Computed values

Q: What does PET-OMat-S (machine-learned potential) give for Be3MgSeTe3 [R3m] (-2.4% uniaxial strain along [0001])?
A: The minimum optical phonon frequency ω$_{min}$ at the Γ point (imaginary modes negative) is 35.32 1/cm.

Task: estimate the RPBE result for orthorhombic ScCoSi (101) [Pnma, orthorhombic].
Answer: E$_{ad}$ of N using RPBE -0.86 eV

Q: What does r²SCAN give for tetragonal MgZn$_2$F$_6$ [P4$_2$/mnm, tetragonal]?
A: The elastic stiffness C11 is 136 GPa, the elastic stiffness C12 is 102 GPa, the elastic stiffness C13 is 86.8 GPa, the elastic stiffness C33 is 203 GPa, the elastic stiffness C44 is 43.3 GPa and the elastic stiffness C66 is 90.0 GPa.

Task: estimate the r2SCAN+rVV10 shifted to the HSE06 gap result for monoclinic Tl$_2$PuSbTe$_4$ [P2/m, monoclinic].
Answer: 589 nm refractive index for polarization 32° off the c-axis 4.85, n(589 nm) at 50° from the a axis 5.15 and refractive index n along [010] at λ = 589 nm 5.29

Task: estimate the HSE06 result for CoPO4 [Pnma].
Answer: magnitude of the largest Co magnetic moment within atomic spheres 3.06 μB and magnitude of the largest O magnetic moment within atomic spheres 0.14 μB
Measurements on CoPO4 (Pnma) find an ordered moment of 3.1 μB (for Co, neutron powder diffraction).

Q: What does r2SCAN+U give for W2O2(PO4)(P2O7) [P21/c]?
A: The hole eff. mass (c direction) is 2.0 mₑ.

Task: estimate the GGA-PBEsol result for KOs2O6 [Fd-3m].
Answer: total magnetic moment per atom 0.0 μB per atom

Q: What does r2SCAN+rVV10 give for tetragonal BaCaZn [P4/nmm, tetragonal]?
A: The relaxation strain of the exfoliated layer is -0.6 %, the repeat distance per layer in the bulk is 14.01 Å and the closest atomic contact between neighboring layers is 4.74 Å.

Task: estimate the r2SCAN+rVV10 result for monoclinic RbLiGe$_2$Cl$_6$ [C2/c, monoclinic].
Answer: barycentre of the filled part of the Cl 3p band referenced to the valence band edge E$_v$ -2.18 eV

Task: estimate the vdW-DF3-opt2 result for K2CdTiO4 [I-4] (remark: doubtful).
Answer: hole effective mass (harmonic mean over directions) 5.737 mₑ

Task: estimate the r²SCAN result for Ta6WRu3 [P21/m].
Answer: DOS at the Fermi level 0.32 per eV per atom

Task: estimate the MVS result for Sc4Si2N [I4/mmm].
Answer: N(E) within ~0.2 eV of E$_F$ 0.837 states/eV per atom

Q: What does r2SCAN+rVV10 give for C24H16O4 [C2]?
A: The mean Bader effective charge Q$_B$ of C is 0.15 e, the mean Bader effective charge Q$_B$ of H is 0.08 e and the mean Bader effective charge Q$_B$ of O is -1.19 e.

Task: estimate the r²SCAN result for InGa7N8 [Cm].
Answer: dimensionless Fröhlich hole–LO-phonon coupling strength 1.2 and dimensionless Fröhlich coupling strength for conduction electrons 0.40

Task: estimate the HSE06 result for KCr3O8 [C2/m].
Answer: calculated lowest direct bandgap 3.25 eV

Task: estimate the r2SCAN+U+rVV10 result for trigonal SrPbMnBr$_6$ [P$\bar{3}$1c, trigonal].
Answer: calculated band-gap energy 3.5 eV

Q: What does HSE06 give for Ag₂BaCl₈Rh [P1̄, no. 2]?
A: The calculated band-gap energy is 0.0 eV.

Task: estimate the r²SCAN result for orthorhombic BaNi$_2$Ge [Pmmn, orthorhombic].
Answer: plasma frequency 3.46 eV, Fermi velocity v$_F$ (rms) 4.55 ×10⁵ m/s, ρλ 20.6 ×10⁻¹⁶ Ω m², lowest Drude plasma frequency 1.36 eV, maximum plasma frequency 4.24 eV and resistivity–mean free path product along the best axis 13.8 ×10⁻¹⁶ Ω m²

Task: estimate the r2SCAN+rVV10 result for orthorhombic CsBaPS$_4$ [Pnma, orthorhombic] (for T = 300 K).
Answer: third-order force as a percentage of the second-order force for classical thermal displacements 19, percent 4-phonon contribution to τ⁻¹ of heat-carrying phonons 17 and percentage contribution of tunneling to thermal conductivity 20

Task: estimate the r²SCAN result for tetragonal Tb$_2$Pd$_2$In [P4/mbm, tetragonal].
Answer: volume 22 Å³ per atom

Task: estimate the r²SCAN result for zinc metagermanate ilmenite.
Answer: one-dimensional r.m.s. amplitude of vibration of zinc atoms at 0 K 0.042 Å, one-dimensional r.m.s. amplitude of vibration of germanium atoms at 0 K 0.033 Å and one-dimensional r.m.s. amplitude of vibration of oxygen atoms at 0 K 0.051 Å

Task: estimate the r2SCAN+rVV10 result for triclinic As$_2$OS$_2$ [P1, triclinic] (for T = 300 K).
Answer: median v$_g$ (heat carriers, lowest-κ direction) 0.92 km s⁻¹ and median phonon lifetime (heat-carrying modes, minimum-κ direction) 6.0 ps

Q: What does r²SCAN give for Hf4RuIr3 [I4/mmm] (remark: metallic, and in good metals electrons carry most of the heat)?
A: The bulk/shear modulus ratio is 2.99, the longitudinal sound velocity is 4.13 km s⁻¹, the transverse speed of sound is 1.99 km s⁻¹, the Debye sound velocity v$_D$ is 2.24 km s⁻¹, the θ$_D$ is 257 K and the minimal lattice thermal conductivity (k$_{min}$) is 0.67 W/m-K.

Q: What does r2SCAN+rVV10 give for rhombohedral La$_8$P$_3$Te$_4$S [R$\bar{3}$m, rhombohedral]?
A: The electronic density of states N(E$_F$) with SO coupling is 0.39 per eV per atom.

Task: estimate the r²SCAN result for VSnSb [Fddd].
Answer: magnitude of m$_s$(V) with SOC 1.01 μB

Task: estimate the r²SCAN result for CuAu3ZnGa [P21/m].
Answer: avg. Bader vol. (Cu) 12.0 Å3, avg. Bader vol. (Au) 19.5 Å3, avg. Bader vol. (Zn) 11.6 Å3 and avg. Bader vol. (Ga) 12.6 Å3

Task: estimate the r²SCAN result for the P$_\text{Ge}$ defect in amorphous GeO$_2$ (⟨…⟩ over sites) (remark: the same calculation in HSE06 failed its lab check; a learned potential made the glass).
Answer: (1+/0) thermodynamic transition level above the valence band edge 3.68 eV, (0/1-) thermodynamic transition level above the valence band edge 3.27 eV and (1+/1-) thermodynamic transition level above the valence band edge 3.47 eV

Q: What does r2SCAN+D3(BJ)-ATM give for tetragonal ZrNbSn [I4/mmm, tetragonal]?
A: The volume is 21 Å³ per atom.

Task: estimate the r²SCAN result for VCrNiPt [Pmmm].
Answer: 3d orbital population per V atom (occupied states) 3.9, occupied V 3d band center relative to the Fermi level -1.98 eV, 3d orbital population per Cr atom (occupied states) 5.1, occupied Cr 3d band center relative to the Fermi level -1.94 eV, 3d orbital population per Ni atom (occupied states) 8.8 and occupied Ni 3d band center relative to the Fermi level -2.07 eV

Q: What does r²SCAN give for orthorhombic MnCu$_{14}$Au [Amm2, orthorhombic]?
A: The DOS at the Fermi level is 0.30 per eV per atom.

Q: What does r2SCAN+rVV10 give for BaHoAgSe3 [Cmcm]?
A: The conduction-band effective mass is 0.64 mₑ.

Task: estimate the r²SCAN result for tetragonal CeRh$_2$Sn$_2$ [P4/nmm, tetragonal].
Answer: magnitude of m$_s$(Ce) with SOC 0.99 μB